DFT results

zinc metasilicate (ZnSiO₃) (Ibam, No. 72) / r²SCAN / volume 12.4 Å³ per atom; vs measured: ZnSiO3 (C2/c): volume = 11.05 Å³/atom (diffraction)
WMoSeS3 (P3m1) / r2SCAN and r2SCAN+rVV10 / maximum Pockels coefficient r_max 0.19 pm/V / largest product of the cubed refractive index and the Pockels coefficient 4.79 pm/V / max. EO figure of merit n³r/εr (εr parallel to the field) 0.50 pm/V
Fe₃VTi₂ (P4/mmm, No. 123) / r²SCAN / magnitude of the V quadrupole coupling constant 0.214 MHz / highest zero-field quadrupole resonance frequency of the V nuclei 0.046 MHz
WPt12 (Im-3) / r²SCAN / compression modulus 250 GPa
quadruple perovskite Mn₄Cu₃EuO₁₂ / r2SCAN+U / heat of formation -1.78 eV atom⁻¹
TiRhF₆ (P-1, No. 2) / r2SCAN+U and HSE06 / max. polar LO freq. 737 cm^-1
GaZnTi₂ (Fm-3m, No. 225) / r²SCAN / average Ti Bader charge 1.03 e / average Zn Bader charge -0.82 e / average Ga Bader charge -1.23 e
SiTe (Cmc21), electrons / HSE06 + spin-orbit coupling / S (300 K, doping 1e+18 cm⁻³) -418 μV/K / S (300 K, doping 1e+19 cm⁻³) -227 μV/K / S (300 K, doping 1e+20 cm⁻³) -74 μV/K / S (300 K, doping 1e+21 cm⁻³) -29 μV/K
Al₂NP (R3m, No. 160), +1.6% equibiaxial strain in (10-10) / rev-vdW-DF2 / energy difference ΔE with respect to the unstrained lattice 5.594 meV atom⁻¹ / ⟨σ∥⟩ (tension positive) 3.607 GPa
indium monosulfide (InS) (P6₃/mmc, No. 194) / vdW-DF3-opt2 / calculated electronic band gap 0.65 eV; vs measured: InS (orthorhombic, Pnnm): band gap = 2.11 eV (single crystal, 10 K, optical absorption)
Li₅PO (P4/mmm, No. 123) / SCAN / me* 0.48 m_e
silver indium telluride (AgInTe₂) (I-42m, No. 121), +0.5% equibiaxial strain in (110) / HSE / calculated electronic band gap 1.70 eV; vs measured: unstrained AgInTe2 (I-42d): band gap = 0.96 eV
PdZnLiF₆ (P4₂nm, No. 102) / r²SCAN / net magnetization 0.11 T
ZrCuKTeS₂ (Cmcm, No. 63) / r2SCAN+rVV10 / total solar absorptance of an opaque surface 70 % / visible light transmittance of a 10 nm film 48 % / bandwidth of hyperbolic dispersion 0.00 eV / mean imaginary dielectric constant ε₂ due to interband transitions at wavelengths of 800 to 2500 nm 1.3
(112) Sn₇Be₈ZrAs₁₆ surface (I-4, No. 82) / r²SCAN / γ_surf 0.92 J/m2
AgCu2PSe4 (I-42m) / r2SCAN + spin-orbit coupling (remark: The undoped crystal's own electrons and holes change the coefficient by 10 μV/K or more up to 10¹⁸ per cm³ at 600 K and up to 10¹⁹ at 900 K, and the second set's often at heavier doping and lower temperature too. Those values, of which some even have their sign reversed, hang on the gap, and on giving electrons and holes the same relaxation time. r2SCAN usually makes a gap too narrow. HSE06 gives these bands a gap of 1.22 eV) / equilibrium electron-hole pair density of the undoped crystal at 300 K 1.8e+14 per cm³ / equilibrium electron-hole pair density of the undoped crystal at 600 K 1.2e+17 per cm³ / equilibrium electron-hole pair density of the undoped crystal at 900 K 2.2e+18 per cm³
Au3Ag3Sn2 (P-6m2) / GGA-PBEsol / heat of formation -0.07 eV atom⁻¹
CrNbS₅ (P2₁/m, No. 11), two-dimensional crystal, 1 layer thick / r2SCAN+rVV10 / cleavage energy Ecl 0.43 J/m2
CoSi₂(110)/1L GaS / r2SCAN+rVV10 / unrelaxed work of separation W_sep 0.478 J/m2 / vertical distance between the monolayer and the surface 2.66 Å / contact work function 5.06 eV / E_vac(with sheet) − E_vac(without sheet) -0.821 eV
RuLiF₆ (P312, No. 149), +2% equibiaxial strain in (11-20) / r²SCAN (remark: without LO-TO splitting) / top zone-centre optical mode 650 cm^-1
Cs3Ir2H9 (P63/mmc) / r²SCAN / E above hull 0.0 meV atom⁻¹ / E_coh 3.06 eV atom⁻¹ / ρ 4.98 g/cc / DFT+SOC formation energy -0.394 eV atom⁻¹
Au₄CuHf (C2/m, No. 12) / r²SCAN / heat of formation -0.30 eV atom⁻¹
USrK₂Te₄ (P2/m, No. 10) / r2SCAN+rVV10 / principal component of the electric field gradient at the strontium site 1.51 ×10²¹ V/m² / Sr quadrupolar asymmetry parameter ηQ 0.83 / magnitude of the Sr quadrupole coupling constant 11.1 MHz / highest zero-field quadrupole resonance frequency of the Sr nuclei 1.75 MHz
zinc-blende GaBi (F-43m) / r2SCAN+rVV10 / compression modulus 45 GPa
Zn7CoTe8 (Pmm2) / HSE / calculated electronic band gap 2.14 eV
Zn₂AuPd₂Sc (P-3m1, No. 164) / r²SCAN / rigidity modulus 27.6 GPa / tensile modulus 77.4 GPa / Poisson ratio (ν) 0.40 / ρ 10.3 g/cc / bulk modulus 134 GPa / A^U 6.0
Ni2PdPtGe2 (P4mm) / r²SCAN / L* 77 / color coordinate a* -1 / b* 5 / C* (CIELAB color) 5
MoW₂Te₆ (P-6m2, No. 187) / r2SCAN+rVV10 and r2SCAN / frequency of the most intense Raman mode 182 cm^-1 / area percentage of the strongest Raman peak 72 / Raman scattering efficiency of the most intense mode 3600 ×10⁻⁹ per cm per sr / total Raman efficiency S_tot 4900 ×10⁻⁹ per cm per sr / mean optical dielectric constant 13.84
MnK₂GeTe₄ (I-42m, No. 121) / r2SCAN+rVV10 shifted to the HSE06 gap / refractive index in the long-wavelength limit 2.65 / electronic part of the relative permittivity (εel) 7.03 / index of refraction at 589 nm 3.27 / Δn(λ → ∞) 0.330 / 589 nm birefringence 0.633 / direct absorption edge (α = 1 μm⁻¹) 1.70 eV
ordered Hf₃Te₀.₅Se₁.₅ (Amm2, No. 38), +1% equibiaxial strain in (001) / optB88-vdW / density of electronic states g(E) within roughly 0.2 eV on either side of the Fermi level 0.371 states/eV per atom
Al₂CaGe₂O₈ (P-3, No. 147), holes in the valence band / r2SCAN + spin-orbit coupling (remark: The holes are so heavy that they may hop rather than move in bands, which the calculation assumes) / S (600 K, doping 1e+18 cm⁻³) 822 μV/K / S (600 K, doping 1e+19 cm⁻³) 624 μV/K / S (600 K, doping 1e+20 cm⁻³) 426 μV/K / S (600 K, doping 1e+21 cm⁻³) 226 μV/K
beta2-UNa₂F₆ / r2SCAN+U / 11 component of the elastic stiffness tensor in Voigt notation 78.2 GPa / 12 component of the elastic stiffness tensor in Voigt notation 51.2 GPa / 13 component of the elastic stiffness tensor in Voigt notation 35.0 GPa / 33 component of the elastic stiffness tensor in Voigt notation 143 GPa / 44 component of the elastic stiffness tensor in Voigt notation 23.5 GPa / 14 component of the elastic stiffness tensor in Voigt notation 4.1 GPa